Calculated properties

Formula; Space group; Functional; Remark; Result; lab value
AlNbO4; P2/c; r²SCAN; -; "linear CTE α_avg (300 K) 4.355 ppm/°C; overall Grueneisen parameter (T = 300 K) 0.966; isobaric heat capacity at 300 K 104.70 J/(mol K); entropy at 298.15 K 83.10 J/(mol K)"; AlNbO4 (C2/m): heat capacity 98.88 J/(mol K) (polycrystal, 273 K, DSC)
Ti4Pd4Au; I4/mmm; r²SCAN; -; "energy above hull (E_hull) 92 meV atom⁻¹; cohesive energy per atom 4.77 eV/atom; DOS(E_F) 0.90 per eV per atom; unenhanced Sommerfeld coefficient γ 18.99 mJ/(mol K²); crystallographic density D_x 9.60 g cm⁻³; energy of formation including the spin-orbit interaction -0.495 eV/atom"; -
MoRhCoCu; F-43m; PBEsol+DMFT; not the ground state; Sommerfeld coefficient γ 21.148 mJ/(mol K²); -
ScCoAl2; Pnma; r²SCAN; -; "energy above hull (E_hull) 15 meV atom⁻¹; cohesive energy per atom 4.51 eV/atom; DOS(E_F) 0.32 per eV per atom; unenhanced Sommerfeld coefficient γ 3.00 mJ/(mol K²); crystallographic density D_x 4.20 g cm⁻³"; -
CePt2Ge2; P4/nmm; r²SCAN; -; "energy above hull (E_hull) 11 meV atom⁻¹; cohesive energy per atom 5.61 eV/atom; DOS(E_F) 0.59 per eV per atom; unenhanced Sommerfeld coefficient γ 7.00 mJ/(mol K²); crystallographic density D_x 11.75 g cm⁻³"; -
Ta3Mn3C; I41md; r²SCAN; -; "energy above hull (E_hull) 20 meV atom⁻¹; cohesive energy per atom 6.20 eV/atom; DOS(E_F) 0.37 per eV per atom; unenhanced Sommerfeld coefficient γ 6.16 mJ/(mol K²); crystallographic density D_x 12.21 g cm⁻³; energy of formation including the spin-orbit interaction -0.323 eV/atom"; -
WRu5Si4; P4/mmm; PBEsol+DMFT; -; Sommerfeld coefficient γ 7.11 mJ/(mol K²); -
Y2GaTe; Cmcm; r²SCAN+rVV10; -; "energy above hull (E_hull) 3 meV atom⁻¹; cohesive energy per atom 4.76 eV/atom; DOS(E_F) 0.59 per eV per atom; unenhanced Sommerfeld coefficient γ 5.60 mJ/(mol K²); crystallographic density D_x 5.94 g cm⁻³; energy of formation including the spin-orbit interaction -1.203 eV/atom"; -
Ruddlesden-Popper SrSm2Al2O7; -; r²SCAN; -; "heat capacity at 50 K and constant volume 32 J/(mol K); heat capacity at 100 K and constant volume 90 J/(mol K); heat capacity at 200 K and constant volume 179 J/(mol K); heat capacity at 298 K and constant volume 227 J/(mol K); heat capacity at 600 K and constant volume 277 J/(mol K); heat capacity at 1000 K and constant volume 290 J/(mol K)"; -
Ba2GeP2; P21/c; r²SCAN+rVV10; -; "heat capacity at 50 K and constant volume 47.5 J/(mol K); heat capacity at 100 K and constant volume 84.5 J/(mol K); heat capacity at 200 K and constant volume 110.0 J/(mol K); heat capacity at 298 K and constant volume 117.5 J/(mol K); heat capacity at 600 K and constant volume 123.0 J/(mol K); heat capacity at 1000 K and constant volume 124.0 J/(mol K)"; -
Ca4PtAg3; Pm; r²SCAN; -; "energy above hull (E_hull) 0.0 meV atom⁻¹; cohesive energy per atom 3.32 eV/atom; DOS(E_F) 0.45 per eV per atom; unenhanced Sommerfeld coefficient γ 8.40 mJ/(mol K²); crystallographic density D_x 5.52 g cm⁻³; energy of formation including the spin-orbit interaction -0.476 eV/atom"; -
NbVW2; P4/mmm; PBEsol+DMFT; -; Sommerfeld coefficient γ 7.044 mJ/(mol K²); -
ScFeGa2; Cmcm; r²SCAN; -; "energy above hull (E_hull) 81 meV atom⁻¹; cohesive energy per atom 3.99 eV/atom; DOS(E_F) 0.37 per eV per atom; unenhanced Sommerfeld coefficient γ 3.48 mJ/(mol K²); crystallographic density D_x 6.24 g cm⁻³"; -
Zr3ZnN; Pm-3m; r²SCAN; -; "energy above hull (E_hull) 108 meV atom⁻¹; cohesive energy per atom 5.57 eV/atom; DOS(E_F) 0.45 per eV per atom; unenhanced Sommerfeld coefficient γ 5.25 mJ/(mol K²); crystallographic density D_x 6.72 g cm⁻³"; -
Pt4Zn3Al; I4/mmm; r²SCAN; -; "energy above hull (E_hull) 2 meV atom⁻¹; cohesive energy per atom 4.60 eV/atom; DOS(E_F) 0.19 per eV per atom; unenhanced Sommerfeld coefficient γ 3.52 mJ/(mol K²); crystallographic density D_x 14.69 g cm⁻³; energy of formation including the spin-orbit interaction -0.724 eV/atom"; -
Sr2IrPd3Sb4; P-4m2; r²SCAN; -; "energy above hull (E_hull) 46 meV atom⁻¹; cohesive energy per atom 4.06 eV/atom; DOS(E_F) 0.53 per eV per atom; unenhanced Sommerfeld coefficient γ 12.5 mJ/(mol K²); crystallographic density D_x 8.40 g cm⁻³; energy of formation including the spin-orbit interaction -0.731 eV/atom"; -
Ni2Ir2GeSi; P4/mmm; PBEsol+DMFT; -; Sommerfeld coefficient γ 11.250 mJ/(mol K²); -
CaY3; R-3m; r²SCAN; -; "energy above hull (E_hull) 88 meV atom⁻¹; cohesive energy per atom 3.52 eV/atom; DOS(E_F) 1.26 per eV per atom; unenhanced Sommerfeld coefficient γ 11.88 mJ/(mol K²); crystallographic density D_x 3.56 g cm⁻³"; -
co-substituted Ag3Sn (Fe on 4/18 Ag sites, Ga on 1/6 Sn sites); -; r²SCAN; it fails the test of stability; "volumetric change from elements to compound -5.09 %; energy of formation ΔE_f 0.1034 eV/atom; energy relative to competing phases 0.13 eV/atom"; -
NbB6; R-3m; r²SCAN, harmonic; -; "ω_upper/ω_lower of the lowest phonon gap (r2SCAN, 1 if none) 1.01; E_ZPE (r2SCAN) 108.8 meV atom⁻¹; S_vib(298 K, r2SCAN) 62.3 J/(mol K)"; -
La5Sn13; Immm; r²SCAN; -; "energy above hull (E_hull) 13 meV atom⁻¹; cohesive energy per atom 4.06 eV/atom; DOS(E_F) 0.38 per eV per atom; unenhanced Sommerfeld coefficient γ 16.0 mJ/(mol K²); crystallographic density D_x 7.04 g cm⁻³; energy of formation including the spin-orbit interaction -0.613 eV/atom"; -
Ca2Rh3In; R-3m; PBEsol+DMFT; -; Sommerfeld coefficient γ 7.938 mJ/(mol K²); -
Sr4Mg3Ag2; C2/m; r²SCAN; -; "energy above hull (E_hull) 53 meV atom⁻¹; cohesive energy per atom 2.14 eV/atom; DOS(E_F) 0.71 per eV per atom; unenhanced Sommerfeld coefficient γ 15.12 mJ/(mol K²); crystallographic density D_x 3.51 g cm⁻³"; -
LaTiGe; I4/mmm; r²SCAN; -; "energy above hull (E_hull) 10 meV atom⁻¹; cohesive energy per atom 4.89 eV/atom; DOS(E_F) 0.48 per eV per atom; unenhanced Sommerfeld coefficient γ 3.39 mJ/(mol K²); crystallographic density D_x 5.99 g cm⁻³"; -
MgMnTi2O6; R3; r²SCAN+U; -; "heat capacity at 50 K and constant volume 14 J/(mol K); heat capacity at 100 K and constant volume 60 J/(mol K); heat capacity at 200 K and constant volume 142 J/(mol K); heat capacity at 298 K and constant volume 187 J/(mol K); heat capacity at 600 K and constant volume 230 J/(mol K); heat capacity at 1000 K and constant volume 242 J/(mol K)"; -
ScRhGa5; P4/mmm; r²SCAN; -; "energy above hull (E_hull) 0.0 meV atom⁻¹; cohesive energy per atom 3.96 eV/atom; DOS(E_F) 0.26 per eV per atom; unenhanced Sommerfeld coefficient γ 4.34 mJ/(mol K²); crystallographic density D_x 7.01 g cm⁻³"; -
a-Co–Hf–B (75 at.% Co, 14 at.% Hf and 11 at.% B); -; r²SCAN; a learned potential made the glass; "phonon contribution to the entropy at 300 K 3.56 k_B per atom; vibrational zero-point energy 40.3 meV atom⁻¹"; -
Pd5PtBi2; Pbam; r²SCAN; -; "energy above hull (E_hull) 51 meV atom⁻¹; cohesive energy per atom 4.02 eV/atom; DOS(E_F) 0.93 per eV per atom; unenhanced Sommerfeld coefficient γ 17.60 mJ/(mol K²); crystallographic density D_x 13.74 g cm⁻³; energy of formation including the spin-orbit interaction -0.112 eV/atom"; -
NdCo2Ge2; I4/mmm; r²SCAN; -; "energy above hull (E_hull) 0.0 meV atom⁻¹; DOS(E_F) 0.54 per eV per atom; unenhanced Sommerfeld coefficient γ 6.40 mJ/(mol K²); crystallographic density D_x 8.13 g cm⁻³; net magnetic moment excluding 4f moments 0.00 μB per formula unit"; -
NbTiGeSi3; C2; PBEsol+DMFT; -; Sommerfeld coefficient γ 4.056 mJ/(mol K²); -
Pt3Zn2Ga; Cmmm; r²SCAN; -; "energy above hull (E_hull) 30 meV atom⁻¹; cohesive energy per atom 4.43 eV/atom; DOS(E_F) 0.20 per eV per atom; unenhanced Sommerfeld coefficient γ 2.82 mJ/(mol K²); crystallographic density D_x 15.17 g cm⁻³; energy of formation including the spin-orbit interaction -0.594 eV/atom"; -
Rh2In2Sn; P4/mbm; r²SCAN; -; "energy above hull (E_hull) 129 meV atom⁻¹; cohesive energy per atom 4.15 eV/atom; DOS(E_F) 0.41 per eV per atom; unenhanced Sommerfeld coefficient γ 4.85 mJ/(mol K²); crystallographic density D_x 9.86 g cm⁻³; energy of formation including the spin-orbit interaction -0.357 eV/atom"; -